First-principles data

Ba2TmAg5S6 (space group C2/m, monoclinic)
functional: r²SCAN
hole effective mass along the b axis: 0.61 m_e
mh at 23° to [001]: 1.3 m_e
hole eff. mass (13° from [101]): 2.6 m_e

UGe2 (space group Cmmm, orthorhombic), biaxial ε∥ = +3%, (100) plane
functional: GGA-PBEsol
theoretical bandgap energy: 0.00 eV
experiment: unstrained UGe2 (Cmmm): band gap 0 eV (a metal, no gap)

Zn3Se2S (space group Cc, monoclinic)
functional: r²SCAN
theoretical bandgap energy: 2.08 eV

Mn3Al2Si3O12 (space group Ia-3d)
functional: r2SCAN+U
largest spin magnetic moment in an atom-centered sphere: 4.36 μ_B
energy change from the most favourable altermagnetic order to the most favourable competing order: -0.4 meV per magnetic atom

InNbO4 (space group C2/m, monoclinic), Nb-on-In antisite defect (Nb_In)
functional: DD-RSH-CAM
remark: further charges may be stable
double donor level (+/2+) above Ev: 4.49 eV
double donor level (+/2+) below Ec: 2.01 eV
donor level (0/+) above Ev: 4.98 eV
donor level (0/+) below Ec: 1.52 eV
acceptor level (-/0) above Ev: 5.44 eV
acceptor level (-/0) below Ec: 1.06 eV

CoSbO2Br (space group P21/m, monoclinic)
functional: r2SCAN+U+rVV10
distance to the convex hull: 47 meV atom⁻¹
ρ_calc: 5.79 g/cm^3
heat of formation with spin-orbit effects included: -1.168 eV/atom

Ba4N2Br (space group R-3m, rhombohedral)
functional: r2SCAN+rVV10
heat of formation: -1.12 eV/atom

SrMoO4 (space group Cmcm), electrons
functional: r2SCAN with spin–orbit coupling
Seebeck coefficient S at T = 900 K and doping concentration 1e+18 cm⁻³: -705 μV/K
Seebeck coefficient S at T = 900 K and doping concentration 1e+19 cm⁻³: -507 μV/K
Seebeck coefficient S at T = 900 K and doping concentration 1e+20 cm⁻³: -311 μV/K
Seebeck coefficient S at T = 900 K and doping concentration 1e+21 cm⁻³: -135 μV/K

Mg18In11 (space group Cm, monoclinic)
functional: r²SCAN
⟨V_Bader⟩(Mg): 11.1 Å3
⟨V_Bader⟩(In): 42.1 Å3

CdGe3Br8 (space group R-3m, rhombohedral)
functional: r2SCAN+rVV10
distance to the convex hull: 16 meV atom⁻¹
cohesion energy: 2.78 eV/atom
ρ_calc: 4.60 g/cm^3

Sr2ZnP2 (space group Ibam, orthorhombic), H interstitial (H_i)
functional: DD-RSH-CAM
transition level (-/+) above Ev: 1.04 eV
transition level (-/+) below Ec: 0.57 eV

W2MoTe2S4 (space group P-6m2, hexagonal)
functional: r2SCAN+rVV10
Te 5p electron count per atom (filled states): 4.0
centre of gravity of the occupied Te 5p states with respect to the top of the valence band: -3.65 eV
S 3p electron count per atom (filled states): 4.3
centre of gravity of the occupied S 3p states with respect to the top of the valence band: -4.93 eV